KMgTlF$_{4}$ (I4mm, tetragonal) by mBEEF -> CBM effective mass 0.63 m_0
Al$_{7}$P$_{6}$Sb (Cm, monoclinic) by MS2 (remark: doubtful) -> CBM effective mass 0.33 m_0
Li2Al2Si4O11(OH)2·H2O (P1) by DFT (r2SCAN) -> CBM effective mass 0.54 m_0
K$_{5}$RhO$_{4}$F$_{2}$ (Amm2, orthorhombic) by DFT (r2SCAN) -> CBM effective mass 10.00 m_0
CaFe2O(BO3)2 (R32) by r²SCAN+U -> CBM effective mass 50.00 m_0
ZnCd$_{5}$S$_{2}$Te$_{4}$ (P3m1, trigonal) by DFT (r2SCAN) -> CBM effective mass 0.12 m_0
K$_{2}$SrNp$_{2}$O$_{7}$ (I4/mmm, tetragonal) by DFT (r2SCAN) -> CBM effective mass 2.40 m_0
Li$_{2}$PbO$_{3}$ (Cmc2$_{1}$, orthorhombic) by DFT-PBEsol -> CBM effective mass 0.45 m_0
C$_{8}$H$_{10}$Br$_{2}$CdN$_{6}$O$_{2}$ (P$\bar{1}$, triclinic) by r²SCAN+rVV10 -> CBM effective mass 8.50 m_0
PbCu(CO$_{3}$)$_{2}$ (P$\bar{1}$, triclinic) by DFT (r2SCAN) -> CBM effective mass 15.00 m_0
Cs$_{2}$SiS$_{3}$ (C2/m, monoclinic), +3% uniaxial strain along [100], other dimensions held by DFT-PBEsol -> CBM effective mass 1.35 m_0
γ-InSe by r²SCAN+D3(BJ) -> CBM effective mass 0.12 m_0; vs experimental value: electron mass 0.124 m_e (layered, single crystal, in the basal plane, 4 K, oscillatory magnetoabsorption with nonparabolicity fit)
Tl3Sr2NpS6 (C2/m) by r²SCAN+rVV10 -> CBM effective mass 12.00 m_0
Lu$_{2}$S$_{3}$ (R$\bar{3}$m, rhombohedral) by rev-vdW-DF2 -> CBM effective mass 0.54 m_0
MgZnSe$_{2}$ (P$\bar{4}$m2, tetragonal) by r²SCAN+rVV10 -> CBM effective mass 0.18 m_0
Sr3MoO6 (P21/c), -2% biaxial strain in the (100) plane by DFT (r2SCAN) -> CBM effective mass 1.08 m_0